Within PET-OMat-S (machine-learned potential), Ta2Nb2Ni5 in No. 71 is found to have a cell volume per atom of 14.0 Å^3/atom. Within r2SCAN meta-GGA, Sc5P4Se in No. 87 is found to have a cell volume per atom of 19.1 Å^3/atom. Within r²SCAN+rVV10, C6H18HgMnN4Sb2Se5 in No. 2 is found to have a cell volume per atom of 12.4 Å^3/atom. Measurements on it find a volume of 12.73 Å³/atom (296 K, diffraction). Sn2GeSeTe2 in No. 156 (-1% biaxial strain parallel to (0001)) was studied in HSE06 hybrid DFT, where its cell volume per atom equals 29.0 Å^3/atom. Sr3Ge2B6O16 in No. 2 was studied in r2SCAN meta-GGA, where its cell volume per atom equals 10.9 Å^3/atom. When it is measured, the volume is 10.87 Å³/atom (293 K, diffraction). Sc4IrCu2In in No. 166 was studied in r2SCAN meta-GGA, where its cell volume per atom equals 18.3 Å^3/atom. Ca23PbW7PoO48 in No. 2 was studied in r2SCAN meta-GGA, where its cell volume per atom equals 13.0 Å^3/atom. Within r2SCAN meta-GGA, Mn2NiPtN in No. 123 is found to have a cell volume per atom of 11.8 Å^3/atom. Within r2SCAN meta-GGA, ScNi4Ga2 in No. 69 is found to have a cell volume per atom of 12.9 Å^3/atom. Within r²SCAN+D4, BiScTe3 in No. 160 is found to have a cell volume per atom of 32.5 Å^3/atom. CaBi2SiO6 in No. 146 was studied in SevenNet-l3i5 (machine-learned potential), where its cell volume per atom equals 13.1 Å^3/atom. Within r2SCAN meta-GGA, Ag2SiTe3 in No. 9 is found to have a cell volume per atom of 30.4 Å^3/atom. Within r²SCAN+U, ZnCo2MnO4 in Pm is found to have a cell volume per atom of 12.2 Å^3/atom. Pt7Ni in No. 225 was studied in DFT (PBEsol), where its cell volume per atom equals 14.6 Å^3/atom. Within r2SCAN meta-GGA, Rb3YSb2O6 in No. 164 is found to have a cell volume per atom of 20.2 Å^3/atom. Co2P in Pnma was studied in r2SCAN meta-GGA, where its cell volume per atom equals 10.6 Å^3/atom. Experiment gives it a volume of 10.92 Å³/atom (diffraction).